| formula | space group | system | experimental value | theory | result |
|---|---|---|---|---|---|
| Na2PtSe2 | Cmc21 | -1.2% uniaxial strain along [010] | - | DFT (PBEsol) | energy difference ΔE with respect to the unstrained lattice 0.369 meV atom⁻¹; σ (uniaxial, tension positive) -0.451 GPa |
| Tl$_2$Au$_2$P$_2$Se$_6$ | #12 | - | - | r2SCAN+rVV10 | E$_{hull}$ 0.0 meV atom⁻¹; energy of cohesion 3.22 eV atom⁻¹; ρ 7.11 g cm⁻³; formation enthalpy with spin-orbit coupling -0.214 eV atom⁻¹ |
| Pa$\bar{3}$ PdSb$_2$ (100) grown on I4$_1$/amd TbVO$_4$ (110) | - | - | - | r2SCAN+rVV10 | closest atomic contact across the interface 2.22 Å; interface dipole (ID) -0.15 eV |
| MnB$_4$ | #58 | - | MnB4 (monoclinic, P21/c): Debye temperature 1095 K (calorimetric, thermal-relaxation calorimetry) | DFT (r2SCAN) | maximum phonon frequency 973 1/cm; average phonon wavenumber 579 1/cm; Debye temp. (from avg. phonon frequency) 1111 K; widest phononic band gap 122 1/cm; E$_{ZPE}$ 107.7 meV atom⁻¹; mass-specific isochoric heat capacity at 298 K 0.702 J g⁻¹ K⁻¹ |
| NaBe$_2$(BO$_3$)F$_2$ | #5 | - | - | DFT (r2SCAN) | effective mass of electrons 0.62 m_0 |
| NaAg3Sc4S8 | C2 | - | - | DFT (r2SCAN) | bulk modulus K 68 GPa |
| ScPdGa | P-62m | - | - | DFT (LDA) | density of states N(E) averaged over approximately E$_F$ ± 0.2 eV 0.699 states/eV per atom |
| FrPu$_2$F$_8$ | #12 | - | - | r2SCAN+U | E$_{hull}$ 0.0 meV atom⁻¹; ρ 7.76 g cm⁻³ |
| AgCuCdSiS$_4$ | #7 | - | - | an optimally tuned hybrid (PBE-based, with a spin-orbit correction) | theoretical difference between the minimum direct gap and the fundamental gap with the optimally tuned hybrid functional 0.00 eV |
| ZrP$_2$S$_6$ | #84 | - | - | DFT (r2SCAN) | m*$_{DOS}$ (electrons) 0.87 m_0; effective density of states in the conduction band at 300 K 2e+19 cm⁻³; energy separation between the two lowest conduction bands 0.48 eV; m$_h$ 0.97 m_0; DOS effective mass m*$_{DOS}$ (holes) 3.3 m_0; hole effective density of states (Nv) at 300 K 1.5e+20 cm⁻³ |
| Au3AsS4 | I-42m | - | - | PET-OMAD-S (machine-learned potential) | wavenumber of the lowest-lying optical phonon at the Brillouin zone centre (negative if imaginary) -30.69 1/cm |
| CaNiSi2 | Cmcm | - | - | DFT (r2SCAN) | T$_c$ (μ* = 0.10) 1.1 K; T$_c$ (μ* = 0.16) 0.17 K |
| Y$_2$ZrAg | #123 | - | - | DFT (r2SCAN) | shear elastic modulus 30.6 GPa; Young modulus 79.1 GPa; Poisson ratio (ν) 0.29; ρ 6.10 g cm⁻³; B 64.1 GPa; universal anisotropy index A^U 1.0 |
| BaUPO$_2$ | #63 | - | - | DFT (r2SCAN) | n(P 3p) per atom summed over filled states 4.0; mean energy of the filled phosphorus 3p states measured from the valence band edge -1.45 eV; n(O 2p) per atom summed over filled states 4.6; mean energy of the filled oxygen 2p states measured from the valence band edge -4.25 eV |
| B$_4$C | #8 | - | B4C (R-3m): band gap 2.09 eV (boron carbide, exact stoichiometry not stated; later revised value) | hybrid DFT (HSE06) | theoretical bandgap 3.79 eV |
| Pt$_2$HfSi | #63 | - | - | DFT (r2SCAN) | Im ε$_{inter}$ at ħω = 3 eV 17; Im ε$_{inter}$ at ħω = 5 eV 11 |
| AlBN$_2$ | #160 | at 10 GPa | - | DFT (PBEsol) | wavenumber of the lowest-lying optical phonon at the Brillouin zone centre (negative if imaginary) 145.2 1/cm; direction-averaged lattice contribution to the thermal conductivity at 300 K 77.52 W/m·K; phonon thermal conductivity κ$_{ph}$ in the plane normal to c at 300 K 90.10 W/m·K; κ$_l$,avg (300 K, no isotope scattering) 79.39 W/m·K |
| SrMg$_2$Al$_9$ | #166 | - | - | DFT (r2SCAN) | smallest aluminum–aluminum separation d$_{min}$ 2.69 Å; closest Mg–Al contact distance 3.13 Å; closest Sr–Al contact distance 3.21 Å |
| C3H6N6O5 | P21/c | at 6 GPa | - | rVV10 | m$_h$* (harmonic average over directions) 5.354 m_0 |
| WMo$_3$Se$_8$ | #187 | neutral point defect $\mathrm{Vac_{Se}}$, Se-rich | - | HSE06+D3 | defect formation enthalpy ΔH$_f$ 3.40 eV |
| Ag$_5$H$_4$F | #166 | - | - | SevenNet-l3i5 (machine-learned potential) | wavenumber of the lowest-lying optical phonon at the Brillouin zone centre (negative if imaginary) -30.81 1/cm |
| Sb2S3 | P-1 | electrons | - | r2SCAN with spin–orbit coupling | S at carrier concentration 1e+18 cm⁻³ and T = 900 K -642 uV/K; S at carrier concentration 1e+19 cm⁻³ and T = 900 K -445 uV/K; S at carrier concentration 1e+20 cm⁻³ and T = 900 K -254 uV/K; S at carrier concentration 1e+21 cm⁻³ and T = 900 K -97 uV/K |
| Y5B2 | Cmmm | - | - | DFT (r2SCAN) | average volume per atom 24.6 Å3/atom |
| Rb$_3$PbNi$_2$F$_9$ | #164 | - | - | hybrid DFT (HSE06) | theoretical minimum direct band gap 5.71 eV; theoretical E$_g$ (with SOC) 5.36 eV |